Crystal, Space group, System, Functional, Remark, Result, lab value
ordered LiBr₀.₇₅Cl₀.₂₅, No. 31, -, DFT-r2SCAN, -, E(VB) − E(VB−1) 0.00 eV, -
C₈H₈Cl₂N₂, No. 14, -, r2SCAN + SOC, -, r²SCAN bandgap including SOC 3.50 eV, -
RbCoF3, Pm-3m, -, optB88-vdW, without LO-TO splitting, ω_max(Γ) 367 cm-1, highest zone-centre phonon 372.6 cm⁻¹ (infrared reflectivity fit)
WTe₂, No. 166, -, DFT-HSE06, -, computed energy gap 1.35 eV, "WTe2 (1T'): band gap 0.06 eV (monolayer, film, epitaxial, approximate, spin-orbit gap, STS and ARPES)"
monoclinic KCrF₃, -, -, r2SCAN+U, -, largest on-site spin moment (sphere-integrated) 3.11 μ_B, "ordered moment 3.34 μB (for Cr, at 10 K, by neutron diffraction, on a polycrystal)"
BaAu₂AsSe₄, No. 23, -, r2SCAN+rVV10, -, barium 5d density of states at the Fermi energy per eV per barium atom 0.13; gold 5d density of states at the Fermi energy per eV per gold atom 0.11; arsenic 4s density of states at the Fermi energy per eV per arsenic atom 0.51; arsenic 4p density of states at the Fermi energy per eV per arsenic atom 0.039; selenium 4p density of states at the Fermi energy per eV per selenium atom 0.58, -
MAX-phase V₂GeC, -, -, BEEF-vdW, -, magnetic moment per atom 0.00 μB/atom, -
GaVO₄, No. 63, "nitrogen-for-oxygen substitution (N_{O}), at (x, y, z) = (0.23, 0.98, 0.25), Wyckoff 8g", DFT-HSE06, further charges may be stable, transition level ε(0/−) measured from the VBM 2.28 eV; transition level ε(0/−) measured down from the CBM 2.48 eV, -
Ba₈Cu₂Ag, No. 12, -, DFT-r2SCAN, -, electric field gradient Vzz at Cu -2.25 ×10²¹ V/m²; copper electric field gradient (EFG) asymmetry parameter 0.67; Cu NQCC (absolute value) 12.0 MHz; highest Cu NQR frequency 6.41 MHz; electric field gradient Vzz at Ag -5.99 ×10²¹ V/m²; silver electric field gradient (EFG) asymmetry parameter 0.80, -
MnNi₁₂Cu₃, No. 123, -, DFT-r2SCAN, -, average atomic basin volume of manganese from Bader analysis 9.9 Å3; average atomic basin volume of nickel from Bader analysis 11.0 Å3; average atomic basin volume of copper from Bader analysis 10.5 Å3, -
CaCrB₃O₇, No. 67, at T = 600 K, r2SCAN+U, -, κL along a in a single 100 nm grain 4.5 W/(m K); κL ∥ b (within one 100 nm grain) 5.3 W/(m K); c-axis lattice thermal conductivity of a single 100 nm grain 4.4 W/(m K), -
Ag₇NiF₁₂, No. 148, -, DFT-HSE06, -, computed Eg (one spin channel) 3.53 eV, -